Measured properties

## USnCo (Fe2P type, P-62m, 9 atoms per cell, X-ray diffraction)
Measured results
unit cell volume: 176.9 Å³

## BaGa4 (BaAl4 type, I4/mmm, 10 atoms per cell)
Measured results
unit cell volume: 224.1 Å³

## OsS2 (Pa-3, Z = 4, diffraction)
Measured results
unit cell volume: 179.4 Å³

## RhAl (B2, Pm-3m, Z = 1)
Measured results
unit cell volume: 26.48 Å³

## Ca2NF (I41/amd, 16 atoms per cell, single crystal, single-crystal diffraction)
Measured results
unit cell volume: 252.7 Å³

## CeSe2O8 (Pbca, 88 atoms per cell, diffraction)
Measured results
unit cell volume: 1229 Å³

## KBH5C6N3 (P-1, 64 atoms per cell, 100 K, diffraction)
Measured results
unit cell volume: 879.8 Å³

## FeSi (FeSi type (B20), P213, Z = 4)
Measured results
unit cell volume: 89.67 Å³

## RbTcO4 (I41/a, 24 atoms per cell)
Measured results
unit cell volume: 449.6 Å³

## CdCO3 (G0_1 type, R-3c, hexagonal axes, Z = 6)
Measured results
unit cell volume: 347.9 Å³

## C5H10PO4N3 (P-1, Z = 2, 295 K, diffraction)
Measured results
unit cell volume: 434.1 Å³

## KNa2 (MgZn2 type (C14), P63/mmc, 12 atoms per cell)
Measured results
unit cell volume: 594.5 Å³

## K2ZnGeO4 (Pca21, Z = 8, powder XRD)
Measured results
unit cell volume: 975.6 Å³

## Nd2CuO4 (T' (Nd2CuO4 type), I4/mmm, 14 atoms per cell, polycrystal, oxygen content 3.95 by TGA, powder XRD)
Measured results
unit cell volume: 189.5 Å³

## RhSe (P63/mmc, Z = 2, diffraction)
Measured results
unit cell volume: 63.8 Å³

## LiV2AgO4F4 (P2/c, Z = 2, 100 K, diffraction)
Measured results
unit cell volume: 276.2 Å³

## Zn4Be3Si3O12S (genthelvite, P-43n, Z = 2, approximate, natural mineral)
Measured results
unit cell volume: 535.4 Å³

## Hg6Sb5Br7 (Pa-3, Z = 4, diffraction)
Measured results
unit cell volume: 2186 Å³

## ErMo2Al4 (YbMo2Al4 type, I4/mmm, 14 atoms per cell)
Measured results
unit cell volume: 240.3 Å³

## B4Cl4 (P42/nmc, 16 atoms per cell, single crystal, single-crystal X-ray diffraction)
Measured results
unit cell volume: 356.7 Å³

## Rb2Pt3S4 (Fmmm, Z = 4, diffraction)
Measured results
unit cell volume: 921.3 Å³

## C5H11N2O4 (P1, Z = 2, 293 K, diffraction)
Measured results
unit cell volume: 383.4 Å³

## HgF2 (fluorite type (C1), Fm-3m, Z = 4)
Measured results
unit cell volume: 171 Å³

## Cr2WO6 (P42/mnm, Z = 2, diffraction)
Measured results
unit cell volume: 185 Å³

## BaEr2CoO5 (Immm, Z = 2, single crystal, single-crystal X-ray diffraction)
Measured results
unit cell volume: 246.1 Å³

## LiCoPO4 (Pnma, 28 atoms per cell, 298 K, diffraction)
Measured results
unit cell volume: 284.5 Å³

## Bi2Se3 (tetradymite, R-3m, hexagonal axes, Z = 3, 298 K)
Measured results
unit cell volume: 426 Å³

## Zr (β, bcc, Im-3m, 2 atoms per cell, above 840 C)
Measured results
unit cell volume: 47.05 Å³

## SrMoO4 (tetragonal scheelite, I41/a, Z = 4, 300 K, powder XRD)
Measured results
unit cell volume: 349.1 Å³

## LaGa2 (C32, P6/mmm, 3 atoms per cell)
Measured results
unit cell volume: 71.55 Å³

## AgAl11O17 (beta-alumina, P63/mmc, Z = 2, 298 K, neutron powder diffraction)
Measured results
unit cell volume: 610 Å³

## PuSn3 (Pm-3m, 4 atoms per cell)
Measured results
unit cell volume: 99.25 Å³